Simulation summary

PET-OMAD-S (machine-learned potential) predicts that Lu3PbC (Pm-3m) has a min. optical phonon freq. at Γ (imag. as negative) of 84.90 cm^-1, a mean coefficient of linear thermal expansion at room temperature of 9.176 ×10⁻⁶ K⁻¹, a mean Gruneisen parameter ⟨γ⟩ (300 K) of 1.343, a constant-pressure heat capacity at room temperature of 116.35 J/(mol K) and a S_298.15 of 199.05 J/(mol K).
r2SCAN+U, harmonic gives UV2O6 (P-31m) a S_vib (298 K, r2SCAN+U) of 167.4 J/(mol K), a lowest phonon frequency at cell-doubling wave vectors (r2SCAN+U, negative if imaginary) of 76 cm^-1, a ratio of upper to lower edge of the lowest phonon band gap (r2SCAN+U, 1 if no gap) of 1, a r2SCAN+U maximum zone-center phonon frequency without the nonanalytic correction of 540 cm^-1, a frequency of the most unstable phonon mode from r²SCAN+U (negative, or 0 if all modes are stable) of 0 cm^-1 and a r2SCAN+U frequency of the lowest zone-center optical mode (imaginary reported as negative) of 185 cm^-1.
PBEsol, harmonic, at constant volume predicts that Sc2Se3 (R-3) has a vibrational heat capacity at 298 K from PBEsol harmonic phonon calculations of 117.5 J/(mol K).
a learned potential, quasi-harmonic to first order, at constant pressure, on a structure that the potential relaxed and DFT didn't predicts that Yb2Bi (I4/mmm) has a heat capacity at constant pressure at 300 K by a learned potential of 75.6 J/(mol K).
GGA-PBEsol gives HgAl2Te4 (I-4) a min. optical phonon freq. at Γ (imag. as negative) of 41.98 cm^-1, a mean coefficient of linear thermal expansion at room temperature of 9.450 ×10⁻⁶ K⁻¹, a mean Gruneisen parameter ⟨γ⟩ (300 K) of 0.696, a constant-pressure heat capacity at room temperature of 165.90 J/(mol K) and a S_298.15 of 293.79 J/(mol K).
Experimentally, ReO3 (Pm-3m) has a heat capacity of 74.4 J/(mol K) (298 K). r2SCAN, harmonic, at constant volume gives cubic ReO3 (Pm-3m) (at: M) a lattice specific heat at 298 K in the harmonic approximation (r2SCAN) of 70.8 J/(mol K).
PBEsol, harmonic gives ReRhPt (Pnma) (element: Pt) a PBEsol first phonon gap edge ratio (upper/lower, 1 if gapless) of 1, a ZPE (PBEsol) of 29.4 meV per atom, a PBEsol vibrational entropy S_vib at 298 K of 100.5 J/(mol K), a normalized first moment of the Pt partial phonon DOS (PBEsol) of 147 cm^-1, a platinum mean force constant ⟨F⟩ calculated with PBEsol of 266 N/m and a PBEsol rms displacement of Pt along one axis at 0 K of 0.0254 angstrom.
GGA-PBEsol gives ordered GaP0.5Sb0.5 (P3m1) a S_298.15 of 66.02 J/(mol K).
Measurements on CdTe (F-43m) find a linear thermal expansion coefficient of 4.9 10⁻⁶/K (300 K) and a standard entropy of 100 J/(mol K) (single crystal, 298 K). Measurements on CdTe (zincblende, F-43m) find a Grüneisen parameter of -0.85 (low-temperature limit, from thermal expansion) and a heat capacity of 50.2 J/(mol K) (298.15 K). GGA-PBEsol predicts that CdTe (Cmc2_1) has a mean coefficient of linear thermal expansion at room temperature of 3.952 ×10⁻⁶ K⁻¹, a mean Gruneisen parameter ⟨γ⟩ (300 K) of 0.415, a constant-pressure heat capacity at room temperature of 48.78 J/(mol K) and a S_298.15 of 95.80 J/(mol K).
PBEsol, harmonic, at constant volume gives Ta3Nb3BeSn2 (P-62m) (element: Sn) a vibrational heat capacity at 298 K from PBEsol harmonic phonon calculations of 203.4 J/(mol K).
a learned potential, harmonic, at constant volume, on a structure that the potential relaxed and DFT didn't predicts that NaBa3SbO6 (R-3c) (element: Sb) has a lattice specific heat Cv at 298 K (harmonic phonons, ML potential) of 230 J/(mol K).
harmonic phonons (r2SCAN+U, with PBE+U's Born charges) gives CoAs2O6 (P-31m) a mean phonon wavenumber at the r²SCAN+U level of 444 cm^-1, a phonon ω_max (r2SCAN+U) of 782 cm^-1, a r2SCAN+U ZPE of 82.5 meV per atom and a phonon heat capacity at 298 K in the harmonic approximation (r2SCAN+U) of 153.0 J/(mol K).
a learned potential, quasi-harmonic to first order, at constant pressure, on a structure that the potential relaxed and DFT didn't gives BaLa2O4 (Fd-3m) a heat capacity at constant pressure at 300 K by a learned potential of 154.0 J/(mol K).
PET-MAD, anharmonic (SCPH), at 300 K, on a structure that the potential relaxed and DFT didn't gives Zn2SbN3 (Imm2) (temperature: 300) a SCPH atomic volume at room temperature using a machine learning interatomic potential of 13.05 A^3/atom and a lattice vibrational entropy at room temperature (SCPH, ML force field) of 120.0 J/(mol K).
When BN (P63/mmc) is measured, the standard entropy is 15 J/(mol K) (298.15 K, evaluated compilation). GGA-PBEsol predicts that w-BN (P63mc) has a S_298.15 of 6.812 J/(mol K).
r2SCAN, harmonic, at constant volume gives TaNbSn (Cmcm) (element: Sn) a lattice specific heat at 298 K in the harmonic approximation (r2SCAN) of 71.4 J/(mol K).